Simulation summary

[r2SCAN meta-GGA] InPd6Ta [P4/mmm]: reflectance (450 nm) = 62 %, reflectance (550 nm) = 66 %, reflectance (633 nm) = 60 %, reflectance (650 nm) = 61 %
[r2SCAN meta-GGA] AuCm3O6 [P-1]: hole mass (at 3° from the normal to the ac plane) = 2.1 m_e, hole mass (at 4° from [101]) = 6.2 m_e, hole mass (at 21° from a) = 36 m_e
[r2SCAN meta-GGA] LaLiPH [P4/nmm]: mean electron mass = 0.35 electron masses
[GGA-PBEsol] Sr2BiF2 [I4/mmm]: lowest optical phonon at the zone centre (negative if imaginary) = 71.00 cm⁻¹
[r2SCAN meta-GGA] Zr3CrS6 [R-3]: log moment slope with log volume = 0.63, hydrostatic bulk modulus = 55.3 GPa
[r2SCAN meta-GGA] SrLiN [P4_2/mmc]: hole mass (in the ab plane) = 2.9 m_e, hole mass (along c) = 0.87 m_e
[r2SCAN meta-GGA] GdCs3Sb2O6 [P-3m1]: energy of formation = -2.11 eV per atom
[r2SCAN meta-GGA] Cu5PtMg6 [Cmmm]: calculated band gap with spin-orbit coupling = 0.00 eV
[OFR2] iron telluride [Fm-3m] (remark: not the ground state): volume = 20.0 Å³ per atom [measured: FeTe (P63/mmc): volume 17.67 Å³/atom (diffraction)]
[r²SCAN+U] Co3NbP4O16 [Pm]: mean Bader charge (Co) = 1.62 e, mean Bader charge (Nb) = 2.91 e, mean Bader charge (P) = 3.87 e, mean Bader charge (O) = -1.45 e
[r2SCAN meta-GGA] Pd6GeSi2 [P-62m]: colour CIELAB (L*) = 79, colour CIELAB (a*) = -3, colour CIELAB (b*) = -1, colour CIELAB (C*) = 3
[r²SCAN+D4] V2O5H3 [Cm]: exfoliation energy = 72.8 meV/Å²
[r2SCAN meta-GGA] Ca4CN4 (001) surface [Pnma], Ca-terminated, with N beneath, from the bulk band edges: surface electron affinity = -0.12 eV
[r2SCAN meta-GGA] Fe2Sr3O5 [Cmmm]: Neel temperature = 246 K, mean field temperature = 497 K, Curie Weiss temperature = -401 K, magnon bandwidth = 69 meV, fastest magnon speed = 31 km/s
[HSE06 hybrid DFT] GaBNSb [P3m1], +3.6% biaxial strain in the (0001) plane, other dimensions held: calculated band gap = 0.00 eV
[WC] ZnAlInS2Te2 [C2]: volume = 26.7 Å³ per atom
[r²SCAN+rVV10] NpTlNaBr6 [P-31c]: magnetisation = 0.11 T
[HSE06 with spin–orbit coupling] GeSb4S7 [P21/m]: undoped Seebeck coefficient (best conducting, 900 K) = -608 μV/K, undoped Seebeck coefficient (second, 900 K) = 80 μV/K
[r2SCAN meta-GGA] Er3Si5 on GaAs(110): interface energy = 0.04 J/m²
[r2SCAN meta-GGA] IrRh3Sc4 [I4/mmm]: width of hyperbolic range = 0.00 eV, mean interband ε2 from 800 to 2500 nm = 50
[r²SCAN+U] V4CoLiO8 [Imm2]: density = 4.55 g/cm³, energy above competing phases = 13 meV/atom
[r2SCAN meta-GGA] RbKN2O6 [C2/c]: mean on site force constant (Rb) = 35 N/m, mean on site force constant (K) = 40 N/m, mean on site force constant (N) = 937 N/m, mean on site force constant (O) = 369 N/m
[r²SCAN shifted to the HSE06 gap] Li5SbS [P4/mmm]: refractive index at long wavelengths = 2.48, electronic permittivity = 6.14, refractive index at 589 nm = 2.71, birefringence at long wavelengths = 0.029, birefringence at 589 nm = 0.057, onset of direct absorption at 1 per μm = 2.60 eV
[r²SCAN+U] TiNiBi2O6 [R3]: mean electron mass = 1.20 electron masses
[r2SCAN meta-GGA] PtIr3La2P4 [P-4m2]: mean Bader basin volume (La) = 19.1 Å³, mean Bader basin volume (Ir) = 18.8 Å³, mean Bader basin volume (Pt) = 19.1 Å³, mean Bader basin volume (P) = 14.8 Å³
[r²SCAN+rVV10] scandium oxyiodide [C2/m]: hole density of states mass = 3.1 m_e, effective density of valence states at 300 K = 1.4e+20 per cm³, distance to the next valence band = 0.01 eV
[r2SCAN meta-GGA] Sn3Mg2O8 [P6_3mc]: density = 5.61 g/cm³, energy above competing phases = 67 meV/atom, cohesive energy = 4.91 eV/atom
[r²SCAN+rVV10] ScB12(111) on TiGe2(010): work of separation = 3.44 J/m², shortest distance across = 2.16 Å, contact potential = 1.17 eV
[r²SCAN+rVV10] W2NbS4Te2 [Cm], 2D sheet, 1 layer: cleavage energy = 0.40 J/m²
[r²SCAN with HSE06 band edges] lithium tantalate [Pnma], point defect O_i (remark: further charges may be stable): transition level above valence band (0/-2) = 2.25 eV, transition level below conduction band (0/-2) = 2.00 eV
[GGA-PBEsol] Ni8V3Nb [Immm], -0.5% biaxial strain in the (001) plane: volume = 11.5 Å³ per atom
[r2SCAN meta-GGA] La4Ru2Ag5 [P2/m]: unscreened plasma energy of free electrons = 2.66 eV, least unscreened plasma energy over polarisations = 2.35 eV, lowest plasmon = 11.25 eV, plasmonic quality −ε1/ε2 at 633 nm = 0.09, sunlight absorbed by an opaque piece = 42 %, daylight through a 10 nm film = 24 %